First-principles data

In6Pd4Sr (space group I-42m, #121)
functional: DFT-r2SCAN
main component Vzz of the EFG tensor at Sr: 5.66 ×10²¹ V/m²
ηQ(Sr): 0.00
magnitude of e²qQ/h at the Sr site: 41.7 MHz
highest NQR transition frequency for Sr: 6.95 MHz
main component Vzz of the EFG tensor at Pd: -4.11 ×10²¹ V/m²
ηQ(Pd): 0.93

Zn2Pt6La3 (space group Im-3m, #229)
functional: DFT-r2SCAN
400–700 nm absorption cross section per volume of a sphere in water in the small-particle limit: 16 μm²/μm³
700–1350 nm absorption cross section per volume of a sphere in water in the small-particle limit: 4.9 μm²/μm³

zinc-blende BAs, at 6 GPa
functional: AFQMC
bulk modulus: 170 GPa
expt.: BAs (cubic, F-43m) at ambient pressure: bulk modulus = 142 GPa (single crystal)

TiSbS4 (space group P2/m, #10)
functional: r2SCAN+rVV10
average net Bader charge per Ti atom: 1.86 e
average net Bader charge per Sb atom: 1.55 e
average net Bader charge per S atom: -0.85 e

Ni5CeSi2 (space group Immm, #71)
functional: DFT-r2SCAN
Si 3p electron count per atom (filled states): 3.0
centroid of the occupied Si 3p PDOS (EF = 0): -4.16 eV

K3Ge3N5 (space group P-1, #2)
functional: DFT-r2SCAN
net magnetic moment μ: 0.0 Bohr magnetons per atom

ScAl7N8 (space group Cm), electrons
functional: r2SCAN + SOC
(S²σ/τ)_max at room temperature subject to abs(S) ≥ 100 μV/K: 2.3 ×10¹⁰ W/(m K² s)
(S²σ/τ)_max at T = 600 K subject to abs(S) ≥ 100 μV/K: 15 ×10¹⁰ W/(m K² s)

Cs2S3 (space group Cmc21, #36), p-type carriers
functional: r2SCAN + SOC
remark: The undoped crystal's own electrons and holes change the coefficient by 10 μV/K or more up to 10¹⁸ per cm³ at 900 K, and the second set's often at heavier doping and lower temperature too. Those values hang on the gap, and on giving electrons and holes the same relaxation time. r2SCAN usually makes a gap too narrow. HSE06 gives these bands a gap of 2.41 eV; The holes are so heavy that they may hop rather than move in bands, which the calculation assumes
thermoelectric power at 600 K and a carrier density of 1e+18 cm⁻³: 767 μV K⁻¹
thermoelectric power at 600 K and a carrier density of 1e+19 cm⁻³: 569 μV K⁻¹
thermoelectric power at 600 K and a carrier density of 1e+20 cm⁻³: 370 μV K⁻¹
thermoelectric power at 600 K and a carrier density of 1e+21 cm⁻³: 170 μV K⁻¹

wolframite-type MoNiO4 (space group P2/c, #13), -3% biaxial strain in the (001) plane
functional: DFT-PBEsol
remark: not the ground state; without LO-TO splitting
top zone-centre optical mode: 796 cm-1
expt.: unstrained MoNiO4 (P2/c): highest zone-centre phonon = 852 cm⁻¹ (polycrystal, 295 K, Raman spectroscopy)

B-Nb2O5 (space group C2/c), at 300 K
functional: DFT-r2SCAN
lattice thermal conductivity κL: 7.0 W/m·K
κL (isotopically pure): 7.0 W/m·K
κph with boundary scattering for 100 nm grains: 5.0 W/m·K
lattice contribution to the thermal diffusivity: 2.7 mm²/s
isochoric volumetric heat capacity: 2.56 MJ/(m³ K)
heat-capacity-weighted anharmonic linewidth (% of frequency): 2.1
expt.: Nb2O5 (amorphous): thermal conductivity = 1 W/(m K) (film, 298 K, before heating, picosecond thermoreflectance)

Bi2S6O21 (space group P-1), O vacancy, site 2i at 0.23 0.7 0.03
functional: r2SCAN with HSE06 band edges
remark: further charges may be stable
number of unpaired electrons (q = +2): 0.00
number of unpaired electrons (q = 0): 0.00
number of unpaired electrons (q = -1): 1
number of unpaired electrons (q = -2): 0.00

RbCuCrF6 (space group C2)
functional: r2SCAN+U
Rb 4p electron count per atom (filled states): 6.0
band center ε_4p − E_VBM of occupied Rb states: -9.14 eV
Cu 3d electron count per atom (filled states): 9.1
band center ε_3d − E_VBM of occupied Cu states: -3.44 eV
Cr 3d electron count per atom (filled states): 3.9
band center ε_3d − E_VBM of occupied Cr states: -2.18 eV

Cr4TaZr (space group F-43m, #216)
functional: DFT-r2SCAN
main component Vzz of the EFG tensor at Zr: 0.00 ×10²¹ V/m²
main component Vzz of the EFG tensor at Ta: 0.00 ×10²¹ V/m²
main component Vzz of the EFG tensor at Cr: -1.25 ×10²¹ V/m²
ηQ(Cr): 0.00
magnitude of e²qQ/h at the Cr site: 4.55 MHz
highest NQR transition frequency for Cr: 2.27 MHz

Be2LiGaSe4 (space group I-42m)
functional: v2-sregTM
hole eff. mass (directional harmonic avg.): 0.453 m_e

Pnma Ca3SiO(100) with a F-43m AlP(110) overlayer
functional: r2SCAN+rVV10
W_sep: 1.11 J m-2
minimum interfacial distance: 2.33 Å
interface dipole: 2.58 eV

Ag3GeI2F6 (space group C2/m, #12)
functional: DFT-r2SCAN
L*: 31
CIE a*: 3
CIE b*: -6
chroma C*: 7

Rh4Mg8B (space group Fd-3m, #227), neutral V_B, B-rich
functional: DFT-r2SCAN
unrelaxed formation energy E_f: 1.40 eV
ΔM_net: 0.0 μ_B

Au(111)–MoSSe monolayer (Se side down) interface
functional: r2SCAN+rVV10
energy per unit area to separate the interface into unrelaxed slabs: 0.620 J m-2
interface distance d: 2.98 Å
WF of the contact: 5.34 eV
sheet-induced vacuum level shift: -0.0362 eV

AgRb3I2 (space group I4/mmm, #139)
functional: r2SCAN+rVV10
ΔHf: -1.0 eV per atom

P6/mmm YGa2(0001)/P63mc CdSe(0001)B contact, fit 3
functional: r2SCAN+rVV10 with HSE06 band edges
remark: this method failed a lab check: a barrier's change between two metals on one substrate
n-type barrier height: 0.0767 eV
p-type barrier height: 1.38 eV

beta-Ge3N4 (space group P63/m, #176), on the r2SCAN structure
functional: RPA
ΔHf: -0.1 eV per atom
expt.: Ge3N4 (phase not stated): formation enthalpy = -65.3 kJ/mol (298 K)

TlCaAsCl6 (space group P312)
functional: r2SCAN+rVV10
electron effective mass: 1.30 m_e

amorphous (Al2O3)0.397(Ta2O5)0.328(HfO2)0.276
functional: r2SCAN+rVV10
remark: a learned potential made the glass; this method failed its lab check; its conductivities tend to be low
Allen–Feldman thermal conductivity κAF at T = 100 K: 0.362 W/m·K
Allen–Feldman thermal conductivity κAF at T = 150 K: 0.519 W/m·K
Allen–Feldman thermal conductivity κAF at T = 200 K: 0.641 W/m·K
Allen–Feldman thermal conductivity κAF at T = 250 K: 0.735 W/m·K
Allen–Feldman thermal conductivity κAF at T = 400 K: 0.897 W/m·K
Allen–Feldman thermal conductivity κAF at T = 500 K: 0.951 W/m·K

La2Cu3Zn4Ga (space group P-4m2)
functional: DFT-r2SCAN
plasma frequency: 3.66 eV
vF,rms: 3.89 ×10⁵ m/s
product of electrical resistivity ρ and carrier mean free path λ: 15.7 ×10⁻¹⁶ Ω m²
minimum plasma frequency: 2.41 eV
highest plasma frequency ωp in any direction: 4.15 eV
figure of merit ρλ along the optimal transport axis: 12.4 ×10⁻¹⁶ Ω m²

tilasite (CaMgAsO4F), V_F
functional: r2SCAN with HSE06 band edges
(1+/1−) transition level above the valence band: 4.12 eV
(1+/1−) transition level below the conduction band: 2.20 eV

Au4Mg2YCa (space group P4/mmm, #123)
functional: DFT-r2SCAN
product of resistivity and electron mean free path along the least favourable axis: 10.8 ×10⁻¹⁶ Ω m²

MoNbTe4 (space group C2/m, #12)
functional: r2SCAN+rVV10
main component Vzz of the EFG tensor at Nb: -8.79 ×10²¹ V/m²
ηQ(Nb): 0.33
magnitude of e²qQ/h at the Nb site: 68.0 MHz
highest NQR transition frequency for Nb: 11.2 MHz
main component Vzz of the EFG tensor at Mo: -7.73 ×10²¹ V/m²
ηQ(Mo): 0.15

ZnCd5S5Se (space group R3, #146), Br_S (site 3 of 3), 1 in 10
functional: DFT-PBEsol
substitution energy: 0.8 eV

RhCuRbCl6 (space group C2, #5)
functional: r2SCAN+U+rVV10
depth of the other spin channel's band edge below the valence band maximum: 0.05 eV
fully spin-polarised energy range at the bottom of the conduction band: 1.29 eV

NiCo3 (space group P63/mmc, #194)
functional: DFT-r2SCAN
bulk modulus: 228 GPa

SnLa2O5 (space group Pnma, #62), p-type carriers
functional: r2SCAN + SOC
remark: The holes are so heavy that they may hop rather than move in bands, which the calculation assumes
thermoelectric power at room temperature and a carrier density of 1e+18 cm⁻³: 749 μV K⁻¹
thermoelectric power at room temperature and a carrier density of 1e+19 cm⁻³: 550 μV K⁻¹
thermoelectric power at room temperature and a carrier density of 1e+20 cm⁻³: 352 μV K⁻¹
thermoelectric power at room temperature and a carrier density of 1e+21 cm⁻³: 152 μV K⁻¹

BeTa2 (space group I4/mcm, #140)
functional: DFT-r2SCAN
real part of the dielectric function at 633 nm: -2.0
ε″(633 nm): 21